Simulation summary

[optB88-vdW] CuSr2P2O8 [No. 12] (remark: doubtful: a missing or small moment may come from starting with too little spin, or none): maximum local spin moment = 0.000 μB
[r²SCAN] Rh [No. 194], under biaxial strain of -2% in the (0001) plane: density of states within about 0.2 eV of the Fermi energy = 1.368 states/eV per atom, Drude plasma energy ħω_p averaged over directions = 8.732 eV, basal-plane Drude plasma energy ħω_p = 8.669 eV, intraband plasma energy for polarisation parallel to the c axis = 8.857 eV, (ρλ)_avg over directions = 3.855 10⁻¹⁶ Ω m², in-plane ρλ product = 4.241 10⁻¹⁶ Ω m²; vs measured: Rh (Fm-3m): product of resistivity and mean free path 4.5 10⁻¹⁶ Ω m² (film, by Fuchs' model, Fuchs-Sondheimer fit of resistivity against thickness); unstrained Rh (Fm-3m): plasma energy 5.19 eV (from infrared Drude fit, optical)
[r²SCAN] EuHCl [No. 129]: u_rms,∥c(Eu, 298 K) = 0.103 Å, rms displacement of Eu perpendicular to c at 298 K = 0.089 Å, u_rms,∥c(H, 298 K) = 0.153 Å, rms displacement of H perpendicular to c at 298 K = 0.154 Å, u_rms,∥c(Cl, 298 K) = 0.111 Å, rms displacement of Cl perpendicular to c at 298 K = 0.105 Å
[r²SCAN] Fe3Ga2 [R-3m], (0001) surface, ending in half a plane of Fe over Ga: surface relaxation Δz of the outer Fe atoms (relative to the slab center, outward positive) = -0.51 Å
[r²SCAN+U] Co2P3O10 [P-1]: net magnetic moment μ = 0.00 μB/atom
[r²SCAN] Ir12BaB6 [No. 166]: DOS(EF) (with SOC) = 0.65 per eV per atom
[HSE06] IrZrP [No. 189]: maximum absolute site-projected moment within Ir spheres = 0.20 μB
[r²SCAN+rVV10] Sn2CdHgLi4S8 [No. 1]: density ρ = 3.84 g/cc, energy relative to competing phases = 2 meV per atom, cohesive energy Ec = 3.44 eV/atom